rutile SnO2 in P42/mnm, -3% biaxial strain in the (001) plane by GW (G0W0@PBE) → theoretical bandgap energy 2.70 eV; vs experimental value: unstrained SnO2 (rutile, P42/mnm): band gap 3.8 eV (powder, UV-vis-NIR diffuse reflectance)